r²SCAN gives gallium phosphide (GaP) (space group Cmc2₁, no. 36) a mean coefficient of linear thermal expansion at room temperature of 4.675 ppm/°C, a Grüneisen parameter at room temperature of 0.691, a C_p(300 K) of 43.54 J/(mol K) and an entropy (298.15 K) of 51.26 J/(mol K). In the lab, GaP (F-43m) shows a Grüneisen parameter of 0.76 (high-temperature value, thermal expansion) and a standard entropy of 50.5 J/(mol K) (298.15 K, adiabatic calorimetry). In the lab, GaP (cubic, F-43m) shows a linear thermal expansion coefficient of 5.3 10⁻⁶/K and a heat capacity of 43.8 J/(mol K). r²SCAN gives Ca₂MgSe₃ (space group Immm, no. 71) a 50 K vibrational entropy of 20.4 J/(mol K), a 100 K vibrational entropy of 72.0 J/(mol K), a 200 K vibrational entropy of 155.4 J/(mol K), a 298 K vibrational entropy of 210.6 J/(mol K), a 600 K vibrational entropy of 312.6 J/(mol K) and a 1000 K vibrational entropy of 388.2 J/(mol K). r2SCAN+rVV10, harmonic predicts that geversite (platinum diantimonide) (PtSb2) (element: Sb) has an ω_upper/ω_lower of the lowest phonon gap (r2SCAN, 1 if none) of 1, a r2SCAN ZPE of 26.7 meV per atom, a vib. entropy (298 K, r2SCAN) of 108.6 J/(mol K), an antimony phonon band centre ω_av (r2SCAN) of 152 1/cm, a Sb-sublattice mean force constant at the r2SCAN level of 180 N/m and a square root of the one-axis MSD of antimony atoms at 0 K calculated with the r²SCAN functional of 0.0325 Å. r2SCAN+DMFT at 600 K with a fixed double counting gives Ti₃Cr₂Mn₃C₃ (space group P4/mmm, no. 123) (double counting: fixed, bands: r2scan, kelvin: 600) a proportion of states on the magnetic ions at the poorer edge of the DMFT band gap, defined as 0 if the gap is absent or set by a broad band of 0.00 % and an electronic heat capacity coefficient by DMFT of 23 mJ/(mol K²). r²SCAN gives NiAuF (space group Pmn21) a 50 K vibrational entropy of 13.5 J/(mol K), a 100 K vibrational entropy of 36.9 J/(mol K), a 200 K vibrational entropy of 74.7 J/(mol K), a 298 K vibrational entropy of 100.8 J/(mol K), a 600 K vibrational entropy of 150.6 J/(mol K) and a 1000 K vibrational entropy of 188.4 J/(mol K). r²SCAN gives BaAgSi₂ (space group Cmcm, no. 63) a convex hull distance ΔE_hull of 69 meV per atom, a cohesive energy of the solid of 3.88 eV/atom, a DOS at E_F of 0.34 per eV per atom, a γ_band of 3.24 mJ/(mol K²) and a mass density of 5.36 g/cm^3. r2SCAN+rVV10 gives Rb₂Se₃ (space group Cmc2₁, no. 36) a heat capacity at 50 K and constant volume of 72.0 J/(mol K), a heat capacity at 100 K and constant volume of 102.5 J/(mol K), a heat capacity at 200 K and constant volume of 118.0 J/(mol K), a heat capacity at 298 K and constant volume of 121.5 J/(mol K), a heat capacity at 600 K and constant volume of 124.0 J/(mol K) and a heat capacity at 1000 K and constant volume of 124.5 J/(mol K). PET-OMAD-S (machine-learned potential) predicts that Zr₂S (space group P6₃/mmc, no. 194) has an entropy (298.15 K) of 88.77 J/(mol K). r²SCAN gives Mg₂ZrCu (space group P4mm, no. 99) a convex hull distance ΔE_hull of 42 meV per atom, a cohesive energy of the solid of 3.31 eV/atom, a DOS at E_F of 0.50 per eV per atom, a γ_band of 4.76 mJ/(mol K²) and a mass density of 4.34 g/cm^3. PBEsol+DMFT predicts that W6CoMn2Ni3 (space group P4mm) has an electronic specific-heat coefficient γ of 69.02 mJ/(mol K²). PBEsol+DMFT predicts that Pt₇Ni₄ (space group P1̄, no. 2) ((010) in-plane biaxial strain of -2%) has an electronic specific-heat coefficient γ of 74.54 mJ/(mol K²). r²SCAN gives YCo₂Zn₅ (space group Immm, no. 71) a convex hull distance ΔE_hull of 156 meV per atom, a cohesive energy of the solid of 2.72 eV/atom, a DOS at E_F of 0.40 per eV per atom, a γ_band of 7.52 mJ/(mol K²) and a mass density of 7.04 g/cm^3. r2SCAN+rVV10 gives a-Sn₀.₆₅In₀.₂₅Ga₀.₁O₁.₈₂₅ (remark: a learned potential made the glass) a S_vib at room temperature of 2.42 k_B per atom and a ZPE of 67.3 meV per atom. r²SCAN gives NbVCrRu (space group P4mm, no. 99) a convex hull distance ΔE_hull of 78 meV per atom, a cohesive energy of the solid of 5.39 eV/atom, a DOS at E_F of 0.55 per eV per atom, a γ_band of 5.16 mJ/(mol K²) and a mass density of 8.76 g/cm^3. r²SCAN gives LaCoAs₂ (space group Cmmm, no. 65) a convex hull distance ΔE_hull of 105 meV per atom, a cohesive energy of the solid of 4.52 eV/atom, a DOS at E_F of 0.45 per eV per atom, a γ_band of 4.20 mJ/(mol K²) and a mass density of 7.01 g/cm^3. r2SCAN+rVV10 gives TlAgIrBr₆ (space group P312, no. 149) a convex hull distance ΔE_hull of 75 meV per atom, a cohesive energy of the solid of 2.88 eV/atom, a DOS at E_F of 0.82 per eV per atom, a γ_band of 17.28 mJ/(mol K²), a mass density of 6.02 g/cm^3 and a ΔH_f (incl. SOC) of -0.428 eV/atom. PBEsol+DMFT predicts that an isolated sheet of CoSeBr (space group Pmmn, no. 59) (thickness of 2 layers) has an electronic specific-heat coefficient γ of 3.594 mJ/(mol K²). r2SCAN+rVV10, harmonic, at constant volume predicts that LiTlBa₂Te₃ (space group Cmce, no. 64) has a lattice specific heat at 298 K in the harmonic approximation (r2SCAN) of 169.4 J/(mol K). r²SCAN gives ordered Sr₁.₅Ca₀.₅Cu (space group C2/m, no. 12) a convex hull distance ΔE_hull of 17 meV per atom, a cohesive energy of the solid of 2.59 eV/atom, a DOS at E_F of 0.66 per eV per atom, a γ_band of 4.65 mJ/(mol K²) and a mass density of 3.25 g/cm^3. PBEsol+DMFT predicts that ScNi2Pt2Au (space group Imm2) (+0.8% biaxial strain in the (001) plane) has an electronic specific-heat coefficient γ of 18.966 mJ/(mol K²). r2SCAN+rVV10 gives a-Si₀.₇₈Zr₀.₂₂OxNy (N/(N+O) = 0.35) (remark: a learned potential made the glass) a S_vib at room temperature of 1.66 k_B per atom and a ZPE of 98.9 meV per atom. r²SCAN gives Y₄NiS₃ (space group P2/c, no. 13) a convex hull distance ΔE_hull of 29 meV per atom, a cohesive energy of the solid of 5.54 eV/atom, a DOS at E_F of 0.40 per eV per atom, a γ_band of 7.52 mJ/(mol K²) and a mass density of 4.91 g/cm^3. PBEsol+DMFT gives Al₃RhCo₄Ir₄ (space group P2/m, no. 10) an electronic specific-heat coefficient γ of 164.5 mJ/(mol K²). r²SCAN predicts that Nb₈Ir (space group I4/mmm, no. 139) has a convex hull distance ΔE_hull of 15 meV per atom, a cohesive energy of the solid of 6.71 eV/atom, a DOS at E_F of 0.78 per eV per atom, a γ_band of 16.65 mJ/(mol K²), a mass density of 9.88 g/cm^3 and a ΔH_f (incl. SOC) of -0.207 eV/atom.